Within r2SCAN+rVV10, Cs3LiU2Te6 in C2/m, no. 12 is found to have an energy above hull (E_hull) of 27 meV per atom, a cohesive energy (E_coh) of 3.78 eV/atom, a DOS at the Fermi level of 0.21 per eV per atom, a Sommerfeld parameter γ from the bare DOS at EF of 5.9 mJ/(mol K²), a theoretical density of 5.81 g cm⁻³ and a formation energy E_f calculated with spin–orbit coupling (SOC) of -1.212 eV/atom. Within r2SCAN with the coupling to phonons, α-zirconium in P63/mmc, no. 194 is found to have a γ (r2SCAN) of 2.62 mJ/(mol K²). When Zr (P63/mmc) is measured, the Sommerfeld coefficient is 2.77 mJ/(mol K²). Ca2NiSi3 in Fmmm, no. 69 was studied in PBEsol+DMFT at 600 K with a fixed double counting, where its proportion of states on the magnetic ions at the poorer edge of the DMFT band gap, defined as 0 if the gap is absent or set by a broad band equals 0.00 % and its electronic heat capacity coefficient by DMFT equals 6 mJ/(mol K²). Sc4Si2N in I4/mmm, no. 139 was studied in r²SCAN, where its energy above hull (E_hull) equals 94 meV per atom, its cohesive energy (E_coh) equals 5.43 eV/atom, its DOS at the Fermi level equals 0.73 per eV per atom, its Sommerfeld parameter γ from the bare DOS at EF equals 12.04 mJ/(mol K²) and its theoretical density equals 3.29 g cm⁻³. Nb3Te4 in P63/m, no. 176 was studied in PBEsol+DMFT, where its Sommerfeld constant equals 11.753 mJ/(mol K²). Experimentally, it has a Sommerfeld coefficient of 18.69 mJ/(mol K²). Zr3Fe2In3 in P-62m, no. 189 was studied in r²SCAN, where its energy above hull (E_hull) equals 91 meV per atom, its cohesive energy (E_coh) equals 4.45 eV/atom, its DOS at the Fermi level equals 0.40 per eV per atom, its Sommerfeld parameter γ from the bare DOS at EF equals 7.60 mJ/(mol K²) and its theoretical density equals 7.74 g cm⁻³. Within r²SCAN, Co5InSe8 in C2/m, no. 12 is found to have an energy above hull (E_hull) of 102 meV per atom, a cohesive energy (E_coh) of 3.60 eV/atom, a DOS at the Fermi level of 0.15 per eV per atom, a Sommerfeld parameter γ from the bare DOS at EF of 4.9 mJ/(mol K²) and a theoretical density of 6.64 g cm⁻³. LaRu2GeSi in I4mm, no. 107 (biaxially strained by +2.25% in the (001) plane) was studied in PBEsol+DMFT, where its Sommerfeld constant equals 5.415 mJ/(mol K²). Within r²SCAN, Ca2Ni4AlSi3 in P-4m2, no. 115 is found to have an energy above hull (E_hull) of 36 meV per atom, a cohesive energy (E_coh) of 4.64 eV/atom, a DOS at the Fermi level of 0.59 per eV per atom, a Sommerfeld parameter γ from the bare DOS at EF of 13.9 mJ/(mol K²) and a theoretical density of 4.63 g cm⁻³. C40 niobium disilicide (NbSi2) in P6222, no. 180 was studied in PBEsol+DMFT, where its Sommerfeld constant equals 2.790 mJ/(mol K²). As measured, it has a Sommerfeld coefficient of 3.45 mJ/(mol K²) (low-temperature specific heat). Within r2SCAN, harmonic, at constant volume, Ti2Cd in I4/mmm, no. 139 is found to have a Cv (r2SCAN, harmonic, T = 298 K) of 69.9 J/(mol K). ZrRh in Cmcm, no. 63 was studied in r²SCAN, where its energy above hull (E_hull) equals 20 meV per atom, its cohesive energy (E_coh) equals 6.42 eV/atom, its DOS at the Fermi level equals 0.70 per eV per atom, its Sommerfeld parameter γ from the bare DOS at EF equals 3.30 mJ/(mol K²) and its theoretical density equals 8.95 g cm⁻³. AlTi3N5 in C2/m, no. 12 was studied in PET-MAD, harmonic, at constant volume, on a structure that the potential relaxed and DFT didn't, where its MLIP harmonic CV(298 K) equals 156.6 J/(mol K). Within r²SCAN, YGaSi in Imma, no. 74 is found to have an energy above hull (E_hull) of 27 meV per atom, a cohesive energy (E_coh) of 4.58 eV/atom, a DOS at the Fermi level of 0.22 per eV per atom, a Sommerfeld parameter γ from the bare DOS at EF of 1.59 mJ/(mol K²) and a theoretical density of 5.24 g cm⁻³. Sc8C3P2 in C2/m, no. 12 was studied in r²SCAN, where its energy above hull (E_hull) equals 106 meV per atom, its cohesive energy (E_coh) equals 5.60 eV/atom, its DOS at the Fermi level equals 0.58 per eV per atom, its Sommerfeld parameter γ from the bare DOS at EF equals 17.8 mJ/(mol K²) and its theoretical density equals 3.14 g cm⁻³. Within r²SCAN, YOF in Pnma is found to have a heat capacity Cv at 50 K of 7.2 J/(mol K), a heat capacity Cv at 100 K of 25.5 J/(mol K), a heat capacity Cv at 200 K of 50.7 J/(mol K), a heat capacity Cv at 298 K of 61.8 J/(mol K), a heat capacity Cv at 600 K of 71.1 J/(mol K) and a heat capacity Cv at 1000 K of 73.5 J/(mol K).